Task: estimate the HSE06 result for InSb2Se3 in P-3m1.
Answer: calculated Eg 0.00 eV

Q: What does HSE06 give for TeCl2 in C2?
A: The calculated Eg is 0.85 eV.

Task: estimate the LDA result for Ti2VB6 in R-3m.
Answer: calculated Eg 0.00 eV

Q: What does HSE06 give for La(CO3)(OH) in P212121?
A: The calculated Eg is 7.29 eV.

Task: estimate the r2SCAN result for Mn2OBr2 in Fddd.
Answer: calculated Eg 2.02 eV

Q: What does HSE06 give for KHgAs in P63/mmc?
A: The calculated Eg is 0.00 eV.
Experimentally, it has a band gap of 0.14 eV (single crystal, thermal activation fit of resistivity).

Q: What does r2SCAN give for Ca2H2Te in P-3m1?
A: The calculated Eg is 1.64 eV.

Q: What does HSE06@PBE give for alpha-Ga2O3 in R-3c (at 3 GPa)?
A: The calculated Eg is 4.57 eV.
Experimentally, Ga2O3 (α, corundum, R-3c) at ambient pressure has a band gap of 5.1 eV.

Q: What does HSE06 give for NaCl-type YAs?
A: The calculated Eg is 0.00 eV.

Q: What does HSE06@PBE give for HgF2 in Fm-3m (-0.8% strain applied along the [111] axis)?
A: The calculated Eg is 2.94 eV.

Task: estimate the r²SCAN+rVV10 result for RbTa(PO4)2 in C2/m.
Answer: calculated Eg 3.97 eV

Q: What does PBE give for cubic ZrN (at 16 GPa)?
A: The calculated Eg is 0.00 eV.
Measurements on ZrN (NaCl type, Fm-3m) at ambient pressure find a band gap of 0 eV (a metal, no gap).

Task: estimate the optB88-vdW result for ordered Ga0.5Al0.5N in P4/mmm (at 5 GPa).
Answer: calculated Eg 1.03 eV

Task: estimate the r²SCAN+rVV10 result for ThCr2Si2-type BaPd2As2.
Answer: calculated Eg 0.00 eV
Experimentally, it has a band gap of 0 eV (a metal, no gap).

Q: What does r2SCAN give for LiMn6Ga2Ge4 in Amm2?
A: The calculated Eg is 0.00 eV.

Q: What does r2SCAN give for Cs2TlFeF6 in Fm-3m?
A: The calculated Eg is 2.19 eV.

Task: estimate the r2SCAN result for TiMoH3 in Cmme.
Answer: calculated Eg 0.00 eV

Q: What does rev-vdW-DF2 give for ordered GeS0.5Te0.5 in R3m ((0001) plane strained biaxially by +1%, remaining dimensions unchanged)?
A: The calculated Eg is 0.61 eV.

Task: estimate the HSE06 result for Chevrel-phase Mo3Te4.
Answer: calculated Eg 0.00 eV
When it is measured, the band gap is 0 eV (hR15, a metal, no gap).

Task: estimate the HSE06 result for galena (PbS) in Fm-3m.
Answer: calculated Eg 0.79 eV
In experiments on it, the band gap is 0.41 eV (bulk).

Task: estimate the HSE06@PBE result for half-Heusler YPtSb.
Answer: calculated Eg 0.75 eV
Experiment gives it a band gap of 0.16 eV (high-temperature resistivity).

Q: What does rev-vdW-DF2 give for rhombohedral Bi2Te3 in R-3m?
A: The calculated Eg is 0.31 eV.
As measured, it has a band gap of 0.15 eV (tellurobismuthite).

Q: What does HSE06@PBE give for fluorite CdF2 in Fm-3m?
A: The calculated Eg is 5.10 eV.
In the lab, it shows a band gap of 8.0 eV (approximate value).

Q: What does r2SCAN give for CeRu3B2 in P6/mmm?
A: The calculated Eg is 0.00 eV.
Experiment gives it a band gap of 0 eV (a metal, no gap).